Q: What does DFT-r2SCAN give for ullmannite-type IrBiSe?
A: The atomic volume is 21 Å³/atom.

Task: estimate the DFT-r2SCAN result for InY₃S₆ in Pnnm.
Answer: atomic volume 21 Å³/atom

Task: estimate the r2SCANh result for MgMo2O4 in Fd-3m.
Answer: atomic volume 12 Å³/atom

Q: What does DFT-r2SCAN give for V₂GeC MAX phase?
A: The atomic volume is 12 Å³/atom.

Task: estimate the HSE06+D3(BJ) result for W₄S₅Se₃ in P3m1 (under 1 GPa pressure).
Answer: atomic volume 17 Å³/atom

Task: estimate the DFT-r2SCAN result for Al₇O₂₃P₅ in P1.
Answer: atomic volume 14 Å³/atom

Task: estimate the Stillinger-Weber (force field) result for Cd₂STe in Pmn2₁ (under 1.5 GPa pressure).
Answer: atomic volume 28 Å³/atom

Task: estimate the r2SCAN+rVV10 result for Ce₂RbS₆ in Immm.
Answer: atomic volume 26 Å³/atom

Task: estimate the rVV10 result for Mg₂SiTe₄ in I4̄2m.
Answer: atomic volume 35 Å³/atom

Task: estimate the DFT-r2SCAN result for KHg2InSe4 in I222.
Answer: atomic volume 31 Å³/atom

Q: What does AM05 give for zinc-blende cadmium(II) sulfide in F4̄3m?
A: The atomic volume is 25 Å³/atom.
Experimentally, it has a volume of 24.81 Å³/atom (diffraction).

Q: What does DFT-r2SCAN give for CdMgTe₂ in R3m (under uniaxial strain of -1% in the [0001] direction)?
A: The atomic volume is 34 Å³/atom.

Q: What does rVV10 give for In₃La in Pm3̄m?
A: The atomic volume is 28 Å³/atom.

Q: What does PET-OMat-S (machine-learned potential) give for SiSn in Cm (under 1.5 GPa pressure)?
A: The atomic volume is 27 Å³/atom.

Task: estimate the SCAN+rVV10 result for chalcopyrite CdGeP2 in I-42d (+1% biaxial strain in the (001) plane).
Answer: atomic volume 22 Å³/atom
In the lab, unstrained CdGeP2 (I-42d) shows a volume of 22.15 Å³/atom (diffraction).

Q: What does DFT-r2SCAN give for K2SrBe2F8 in R-3m?
A: The atomic volume is 13 Å³/atom.